First-principles data

DFT (PBE) gives OsPS (P2_1/c) a density of 9.01 g/cc and a cohesive energy of 5.51 eV atom⁻¹. When it is measured, the density is 9.24 g/cm³ (arsenopyrite type, 298 K, X-ray density). DFT (r2SCAN) gives Bi2SrKO6 (I-42m) a ratio of the second-largest to the largest principal plasma energy of 0.88, a ⟨ε2^inter⟩ (λ = 800–2500 nm) of 0.0, a volume-normalized absorption cross-section of a small spherical particle in water, averaged over λ = 700–1350 nm of 28.0 μm² per μm³ and a volume-normalized absorption cross-section of a small spherical particle in water, averaged over λ = 400–700 nm of 10.4 μm² per μm³. DFT (r2SCAN) gives NiEuGe (Pnma) a density of 7.47 g/cc, a ΔE vs. competing phases of 80 meV/atom, a cohesive energy of 4.12 eV atom⁻¹ and a N(EF) of 0.92 per eV per atom. HSE06@PBE gives ordered In0.5Al0.5P (P-4m2) (-3.6% [100] uniaxial strain) a theoretical min. direct gap of 2.296 eV. When In0.5Al0.5P (alloy, F-43m) is measured, the smallest direct gap is 2.69 eV (film, 5 K). DFT (PBEsol) gives YScCuZn (P4/nmm) a density of 5.73 g/cc and a N(EF) of 0.90 per eV per atom. r2SCAN, of the electrons alone, at long wavelengths predicts that CaNH (Pnma) has an optical refractive index of 2.084 and a birefringence δ of 0.097. r2SCAN+rVV10 predicts that CsIBr2 (R-3m) has a density of 4.54 g/cc, a ΔE vs. competing phases of -45 meV/atom and a cohesive energy of 2.43 eV atom⁻¹. Measurements on CsIBr2 (phase not stated) find a density of 4.25 g/cm³ (orthorhombic). DFT (r2SCAN) predicts that NbHfC2 (R-3m) has a formation energy of -0.94 eV atom⁻¹. r2SCAN+rVV10 predicts that UMnNSe (P4/nmm) has a formation energy of -1.24 eV atom⁻¹. DFT (r2SCAN) gives Li2S2 (Pnnm) a magnetic moment per atom of 0.00 μB/atom. r2SCAN+rVV10 gives CuGaSi2As4 (I-4) a total (electronic + ionic) dielectric constant of 14.6. DFT (PBEsol) gives VLaKO4 (P4/nmm) a frontier d-band width of 2.04 eV, a largest hopping integral in the frontier d bands of 0.243 eV, a dimensionality of the network of ions linked by large transfer integrals of 2 and a variation in orbital energy among the frontier d orbitals of 0.21 eV. r2SCAN+rVV10 gives LaHg2I3 (Cmcm) a mean in-plane effective mass of holes mh* of 0.19 m_0. DFT (PBEsol) gives antifluorite Mg2Si (-0.75% [110] uniaxial strain) a Hill-averaged shear modulus GH of 44.95 GPa, a Young's modulus E in the Hill approximation of 107.0 GPa, an E_strained − E_unstrained of 0.463 meV/atom, a stress along the uniaxial loading direction (positive for tension) of -0.843 GPa, a VRH Poisson's ratio of 0.190 and a longitudinal wave speed cL in a polycrystal of 7.610 km s⁻¹. Experiment gives unstrained Mg2Si (Fm-3m) a shear modulus of 47.6 GPa (Voigt average from measured stiffnesses) and a Poisson's ratio of 0.18. Experiment gives unstrained Mg2Si (antifluorite, Fm-3m) a Young's modulus of 120 GPa. r2SCAN+D3(BJ) gives a nanosheet of Ga2InSe3 (Cm) (2L) an energy of cleavage of 0.27 J m⁻². DFT (PBE) gives Na2ZrWS4 (P-6m2) an atomic volume of 19.0 A^3/atom. DFT (r2SCAN) predicts that RuLaH3 (Pm-3m) has an atomic volume of 10.7 A^3/atom. r2SCANh predicts that Lu2S3 (R-3c) has a theoretical direct gap Eg^dir of 3.83 eV, a density of 6.24 g/cc and a ΔE vs. competing phases of 13 meV/atom. In experiments on Lu2S3 (R-3c), the density is 6.26 g/cm³ (rhombohedral, 298 K). DFT (r2SCAN) predicts that NiCoSc (R3m) has a density of 6.64 g/cc, a ΔE vs. competing phases of 20 meV/atom, a cohesive energy of 4.84 eV atom⁻¹ and a N(EF) of 0.78 per eV per atom. r2SCAN+U predicts that cotunnite-type TiO2 (NSP calculation) has a formation energy of -3.03 eV atom⁻¹. As measured, TiO2 (phase not stated) has a formation enthalpy of -944 kJ/mol (298 K). r2SCAN+rVV10 predicts that InBa2Br5 (I4/mcm) has a density of 4.83 g/cc, a ΔE vs. competing phases of 72 meV/atom and a cohesive energy of 3.84 eV atom⁻¹. r2SCAN+rVV10, for the best-conducting or the mean polarisation predicts that NaLiBi2 (Fm-3m) has a lowest plasmon resonance energy (max-conductivity or avg. polarization) of 4.04 eV. PBEsol gives Si: the Si(001) surface with 1 Cl, 2 F and 1 H added, structure 4af4e5 an E − E_start of -1.39 eV. r2SCAN+U predicts that SrMn2OF4 (I41/a) has a maximum on-site magnetic moment of 4.16 μ_B, a net magnetization of 0.00 T and an energy gain of the FM state over the most stable alternative spin configuration of -28 meV per magnetic atom. hybrid DFT (HSE06) gives SnCa2O4 (Pbam) a theoretical electronic band gap of 4.50 eV. When it is measured, the band gap is 5.05 eV. hybrid DFT (HSE06) predicts that SrLi2Te2 (P-3m1) has a formation energy of -1.48 eV atom⁻¹. DFT (r2SCAN) gives hcp Y (P6_3/mmc) (at 4.5 gigapascals) a ρph(300 K) in the ab plane of 100.8 uOhm cm, a ρph(300 K) along c of 41.65 uOhm cm, an electron-phonon coupling strength λ of 0.985 and an electron mean free path at 300 K of 1.628 nm. Experimentally, Y (P63/mmc) at ambient pressure has a resistivity of 72.5 μΩ cm (single crystal, in the basal plane, 298 K). Experimentally, Y (α, P63/mmc) at ambient pressure has an electron–phonon coupling constant of 0.3. Experimentally, Y (α, hcp, P63/mmc) at ambient pressure has a resistivity of 35 μΩ cm (along c, 298 K). DFT (PBE) gives rutile GeO2 (P4_2/mnm) (at 12 gigapascals) a theoretical electronic band gap of 1.75 eV. Experiment gives GeO2 (rutile, P42/mnm) at ambient pressure an optical gap of 5.35 eV (direct-allowed transition). r2SCAN+rVV10 gives the (10-11) surface of AlB2-type HfB2 (P6/mmm) an E_surf of 3.36 J m⁻². DFT (LDA) predicts that a CdSb4(0 0 1) slab (P2_1/c) (film 13.6 angstroms in thickness) has an electronic density of states near the Fermi level (within about 0.2 eV) of 0.141 states/eV per atom. r2SCAN+rVV10 predicts that LiBF4 (P6_3) (remark: without LO-TO splitting) has a highest optical phonon frequency at Γ of 1155 cm⁻¹. DFT (PBEsol) predicts that BiTlS2 (R-3m) has an atomic volume of 26.1 A^3/atom. Experimentally, it has a volume of 26.59 Å³/atom (295 K, diffraction).